Simulation summary

r²SCAN gives tetragonal K2Mg5Sn3 [I4/mmm] a shear modulus of 11.4 GPa, a Young's modulus of 29.7 GPa, a Poisson ratio of 0.30, a density of 3.20 g/cm³, a hydrostatic bulk modulus of 24.9 GPa and a universal anisotropy index of 2.0. PBEsol predicts that tetragonal Ti2SiGeO8 [I-4m2] has a hole mass (harmonic mean over directions) of 2.015 m_e, a shear modulus (Hill average) of 90.20 GPa, a Young's modulus (Hill average) of 239.1 GPa, an elastic constant C11 of 363.2 GPa and an elastic constant C12 of 122.4 GPa. r²SCAN gives rhombohedral Sc3MgZn8 [R3m] an energy of formation of -0.34 eV/atom. HSEsol gives cubic RhSi2 [Fm-3m] a calculated band gap of 0.00 eV. HSE06 predicts that BaSnSeTe [Pmm2] has a calculated band gap of 0.81 eV. PBEsol gives a (111)-oriented surface of cubic Pd2P [Fm-3m] (19.6 Å film) a density of states within about 0.2 eV of the Fermi level of 0.649 states/eV per atom. r²SCAN predicts that tetragonal HfZrGe [I4/mmm] has a resistivity times mean free path along worst axis of 18.9 ×10⁻¹⁶ Ω m². r²SCAN gives orthorhombic Mg2Ag3Al [Cmmm] an elastic constant (C44) of 62.4 GPa, an elastic constant (C55) of 65.0 GPa and an elastic constant (C66) of 16.4 GPa. r²SCAN gives Y2Mn3FeSi4 [P-4m2] an energy of formation of -0.62 eV/atom. HSE06 predicts that CaBiO3 [R3] has an electronic permittivity of 4.39, a refractive index of 2.10, a birefringence of 0.030, a reflectance below the gap of 0.125 and an electronic polarisability of 9.38 Å³ per formula unit. r²SCAN predicts that monoclinic ErCrO4(OH) [P2_1/c] has an energy of formation of -2.43 eV/atom. r2SCAN shifted to the HSE06 gap gives Ta2Pt3Se8 [Pbam] a calculated onset above band gap of 0.20 eV, an onset of direct absorption at 10 per μm of 1.77 eV, a direct absorption at 589 nm of 28 per μm and an efficiency of an ideal solar cell 0.5 μm thick by direct absorption of 27.2 %. Experimentally, BaTiS3 (P63/mmc) has a highest zone-centre phonon of 380 cm⁻¹ (Raman at room temperature). r²SCAN predicts that hexagonal barium titanium trisulfide [P6_3/mmc] (remark: has imaginary modes; without LO-TO splitting) has a top optical phonon of 423 cm-1. r2SCAN+rVV10 predicts that C18H12Br2 [P21/c] has an elastic constant (C44) of 10.0 GPa, an elastic constant (C55) of 8.0 GPa, an elastic constant (C66) of 11.2 GPa, an elastic constant (C15) of -1.1 GPa, an elastic constant (C25) of 4.5 GPa and an elastic constant (C35) of -1.9 GPa. r²SCAN predicts that NiSi2/BeTe(001) has an interface energy of 0.35 J/m². r2SCAN+SOC gives orthorhombic TiTaRu2 [Cmcm] (remark: doubtful: it includes the strain energy of another functional's geometry) an energy of formation of -0.61 eV/atom. Experimentally, unstrained TiAl2 (Cmmm) has a volume of 16.09 Å³/atom (diffraction). PBEsol predicts that orthorhombic TiAl2 [Cmmm] (+1.5% biaxial strain in the (100) plane) has a volume of 15.9 Å³/atom. HSE06 predicts that monoclinic CaTi2O5 [C2] has a calculated least direct gap of 4.30 eV and a calculated band gap with spin-orbit coupling of 3.61 eV. r2SCAN+rVV10 predicts that orthorhombic ordered InSb0.75P0.25 [Pmm2] has an elastic constant (C11) of 87.9 GPa, an elastic constant (C12) of 22.7 GPa, an elastic constant (C13) of 39.6 GPa, an elastic constant (C22) of 89.8 GPa, an elastic constant (C23) of 39.7 GPa and an elastic constant (C33) of 71.6 GPa. r2SCAN+rVV10 predicts that orthorhombic ordered Cs0.2K0.8I [Immm] has a distance to the next valence band of 0.00 eV. r2SCAN+rVV10 predicts that P4/nmm PaAs2(001) on Aem2 Bi2TeO5(100) (remark: this method failed a lab check: work of separation) has a work of separation of 0.762 J/m². r²SCAN predicts that monoclinic Y3Pd2Zn4 [C2/m] has a nearest neighbours (Zn–Zn) of 2.50 Å, a nearest neighbours (Pd–Zn) of 2.57 Å and a nearest neighbours (Y–Pd) of 3.00 Å. r2SCAN with HSE06 band edges predicts that Si on Sb's site in Rb2SbB3O8 [P21/c] (in the growth that favours it most) (remark: further charges may be stable) has a formation energy with Fermi level in mid gap of 2.22 eV. r²SCAN gives trigonal Na14Mg2S9 [P-3] an energy of formation of -1.35 eV/atom.